Simulation summary

DFT (r2SCAN) predicts that NaBa3PaO6 in R-3c has an entropy of lattice vibrations at 50 K of 36 J/(mol K), an entropy of lattice vibrations at 100 K of 111 J/(mol K), an entropy of lattice vibrations at 200 K of 239 J/(mol K), an entropy of lattice vibrations at 298 K of 331 J/(mol K), an entropy of lattice vibrations at 600 K of 510 J/(mol K) and an entropy of lattice vibrations at 1000 K of 647 J/(mol K).

DFT (PBEsol) predicts that orthorhombic calcium chloride (CaCl$_2$) in Pbcn, no. 60 has a frequency of the lowest Γ-point optical mode (negative values denote imaginary frequencies) of 42.92 1/cm, a Grüneisen parameter at room temperature of 0.830, a heat capacity at constant pressure (300 K) of 71.58 J/(mol K) and a S at 298.15 K of 110.13 J/(mol K). In experiments on CaCl2 (Pnnm), the heat capacity is 72.9 J/(mol K) (298.15 K, evaluated compilation) and the standard entropy is 105 J/(mol K) (298 K).

r2SCAN+rVV10 predicts that a-Sb$_{15}$Te$_{65}$S$_{20}$ (at.%) (remark: a learned potential made the glass) has a phonon entropy at room temperature of 5.72 k_B per atom and a zero point energy E$_{ZP}$ of 20.8 meV atom⁻¹.

PBEsol+DMFT gives trigonal Mn$_6$O in P-31m, no. 162 an electronic heat capacity coefficient of 36.015 mJ/(mol K²).

PBEsol+DMFT gives gamma-Nb4N3 in I4/mmm (+1.5% uniaxial strain along [110], other dimensions held) an electronic heat capacity coefficient of 8.218 mJ/(mol K²).

PBEsol+DMFT gives tetragonal Al$_4$Mn in I4/m, no. 87 an electronic heat capacity coefficient of 49.405 mJ/(mol K²).

PBEsol+DMFT predicts that hexagonal CoTi$_3$Hf$_3$SeS in P-6, no. 174 (under biaxial strain of -0.8% in the (0001) plane) has an electronic heat capacity coefficient of 14.094 mJ/(mol K²).

DFT (r2SCAN) gives tetragonal NiMn$_2$CrN in P-4m2, no. 115 an energy above the convex hull of 121 meV atom⁻¹, an E$_{coh}$ per atom of 4.22 eV per atom, a D(E$_F$) of 0.47 per eV per atom, a Sommerfeld constant without mass enhancement of 5.60 mJ/(mol K²) and a density of 6.66 g/cm^3.